Simulation summary

| crystal | symmetry | case | theory | V/N [Å3/atom] | expt. |
|---|---|---|---|---|---|
| lanarkite-type dilead molybdate | - | - | r²SCAN | 17.5 | volume = 17.19 Å³/atom (293 K, diffraction) |
| Mg2Pd2InGa | Pmc21 | - | r²SCAN | 17.7 | - |
| NaLiHgF6 | P312 | - | HSEsol | 13.2 | - |
| Bi2In2Sr2Sb | C2/m | - | r²SCAN+rVV10 | 33.1 | - |
| Sr2Pd3ZnAl2Ga2 | I212121 | - | GGA-PBEsol | 19.7 | - |
| PtPd5Se12 | C2/m | - | r²SCAN+rVV10 | 21.1 | - |
| V (vanadium) | Im-3m | [111] axis strained uniaxially by +0.75% | GGA-PBEsol | 13.0 | unstrained V (Im-3m): volume = 13.82 Å³/atom (diffraction) |
| Ca10Ge16B6O51 | Pba2 | - | PBE+D3 | 11.5 | - |
| Ag (silver) | Fm-3m | - | r²SCAN | 17.3 | volume = 17.06 Å³/atom (diffraction) |
| SnZrGe2 | C2/m | - | r²SCAN | 20.8 | - |
| Ga6IrSr2 | P-3m1 | - | r²SCAN | 20.2 | - |
| ZnAg2La | Cmcm | - | r²SCAN | 22.4 | - |
| C3H3BrN2O3 | P2_1/m | at 2 GPa | r²SCAN+rVV10 | 10.3 | - |
| Mg2ZrZn6 | P6/mmm | - | BEEF-vdW | 17.5 | - |
| B2 InTm | - | - | r²SCAN | 25.2 | volume = 26.14 Å³/atom (diffraction) |
| Ti15PdPb16O48 | I4mm | - | r²SCAN | 13.0 | - |